Simulation summary

With r2SCAN+rVV10, we obtain for Th2SnS5 (space group Pbam) a density of 6.70 g/cc, a formation energy ΔE_cp relative to the most competing phases of 150 meV per atom, a cohesive energy per atom of 5.67 eV/atom and a total density of states (TDOS) at E_F of 0.24 per eV per atom.

Calculations on Cs₂Po (space group P4/nmm) with r2SCAN+rVV10 yield a density of 4.79 g/cc, a formation energy ΔE_cp relative to the most competing phases of 39 meV per atom and a cohesive energy per atom of 2.43 eV/atom.

Calculations on Rh₉Te (space group P4/nmm) (nonmagnetic calculation) with PBE yield a density of 10.74 g/cc, a cohesive energy per atom of 5.44 eV/atom and a total density of states (TDOS) at E_F of 1.29 per eV per atom.

With r2SCAN+rVV10, we obtain for Cd₂Na₂TeO₆ (space group C2/m) a density of 5.57 g/cc, a formation energy ΔE_cp relative to the most competing phases of 34 meV per atom and a cohesive energy per atom of 3.75 eV/atom.

With r2SCAN+rVV10, we obtain for HfCaTl₂S₄ (space group C2/c) a density of 6.42 g/cc, a formation energy ΔE_cp relative to the most competing phases of 1 meV per atom and a cohesive energy per atom of 4.74 eV/atom.

Calculations on ZrFeK₂Se₄ (space group P2/m) with r²SCAN yield a density of 4.39 g/cc, a formation energy ΔE_cp relative to the most competing phases of 72 meV per atom and a cohesive energy per atom of 4.00 eV/atom.

Measurements on SnBaO3 (Pm-3m) find a density of 7.24 g/cm³. Calculations on cubic perovskite SnBaO₃ with PBE yield a density of 6.93 g/cc and a cohesive energy per atom of 5.05 eV/atom.

With PBE, we obtain for Li8LaAl4 (space group I4/mmm) a density of 2.05 g/cc, a formation energy ΔE_cp relative to the most competing phases of 42 meV per atom, a cohesive energy per atom of 2.52 eV/atom and a total density of states (TDOS) at E_F of 0.48 per eV per atom.

Calculations on Bi₂HoO₄Cl (space group P4/mmm) with PBE yield a density of 8.26 g/cc and a formation energy ΔE_cp relative to the most competing phases of -59 meV per atom.

With r²SCAN, we obtain for HfSO₇Se (space group Pmn2₁) a density of 4.33 g/cc, a formation energy ΔE_cp relative to the most competing phases of 31 meV per atom and a cohesive energy per atom of 5.09 eV/atom.

With r²SCAN, we obtain for Pt₂GdSi₂ (space group I4/mmm) a density of 11.60 g/cc, a formation energy ΔE_cp relative to the most competing phases of 76 meV per atom, a cohesive energy per atom of 6.02 eV/atom and a total density of states (TDOS) at E_F of 0.55 per eV per atom.

Experiment gives SnO (P4/nmm) a density of 6.45 g/cm³ (given as specific gravity) and a cohesive energy of 4.3188 eV per atom (tetragonal, 0 K). With r²SCAN, we obtain for α-SnO a density of 6.25 g/cc, a formation energy ΔE_cp relative to the most competing phases of 41 meV per atom and a cohesive energy per atom of 4.41 eV/atom.

With r²SCAN, we obtain for AuUTe (space group Pnma) a density of 11.34 g/cc, a formation energy ΔE_cp relative to the most competing phases of 57 meV per atom, a cohesive energy per atom of 4.50 eV/atom and a total density of states (TDOS) at E_F of 0.15 per eV per atom.

When LiAlAs2O7 (monoclinic) is measured, the density is 4.146 g/cm³ (calculated from lattice parameters, X-ray). Calculations on LiAlAs2O7 (space group C2) with r2SCAN+rVV10 yield a density of 4.18 g/cc, a formation energy ΔE_cp relative to the most competing phases of 0 meV per atom and a cohesive energy per atom of 4.89 eV/atom.

With PBE, we obtain for CoYH₃ (space group Cmcm) a density of 5.41 g/cc, a formation energy ΔE_cp relative to the most competing phases of 12 meV per atom and a cohesive energy per atom of 3.68 eV/atom.

With r2SCAN+U, we obtain for NiCr2TcO6 (space group R3) a density of 5.87 g/cc and a formation energy ΔE_cp relative to the most competing phases of 23 meV per atom.

With r2SCAN+U, we obtain for FeNiBi₂O₆ (space group P4mm) a density of 8.31 g/cc, a formation energy ΔE_cp relative to the most competing phases of 121 meV per atom and a total density of states (TDOS) at E_F of 0.05 per eV per atom.

Calculations on Tl2Cu2HfTe4 (space group C222) with r2SCAN+rVV10 yield a density of 7.79 g/cc, a formation energy ΔE_cp relative to the most competing phases of 35 meV per atom and a cohesive energy per atom of 3.75 eV/atom.

Calculations on PtLu₅Te₄ (space group C2/m) with r2SCAN+rVV10 yield a density of 9.68 g/cc, a formation energy ΔE_cp relative to the most competing phases of 22 meV per atom, a cohesive energy per atom of 5.30 eV/atom and a total density of states (TDOS) at E_F of 0.46 per eV per atom.

Calculations on BiPtK₂As (space group Amm2) with r²SCAN yield a density of 5.86 g/cc and a cohesive energy per atom of 3.03 eV/atom.

As measured, Li2BeSiO4 (liberite, Pc) has a density of 2.69 g/cm³ (measured specific gravity). Calculations on Li2BeSiO4 (space group Pmn21) with r²SCAN yield a density of 2.74 g/cc, a formation energy ΔE_cp relative to the most competing phases of 37 meV per atom and a cohesive energy per atom of 5.67 eV/atom.

Calculations on ZrCu₂Cl₆ (space group Cm) with r2SCAN+rVV10 yield a density of 3.47 g/cc, a formation energy ΔE_cp relative to the most competing phases of 18 meV per atom and a cohesive energy per atom of 3.92 eV/atom.

Experiment gives Ca3AsCl3 (Pm-3m) a = 5.76 Å. Calculations on Ca₃AsCl₃ (space group Pm3̄m) with PBEsol yield a density of 2.716 g/cc, an average nearest-neighbor distance ⟨d_NN⟩ of 2.846 Å, an a of 5.691 Å and a mean distance between the arsenic site and the 6 closest atoms of 2.846 Å.

In the lab, FeNaO2 (phase not stated) shows a density of 4.05 g/cm³. Calculations on FeNaO₂ (space group Fd3̄m) with r²SCAN yield a density of 4.44 g/cc and a cohesive energy per atom of 4.57 eV/atom.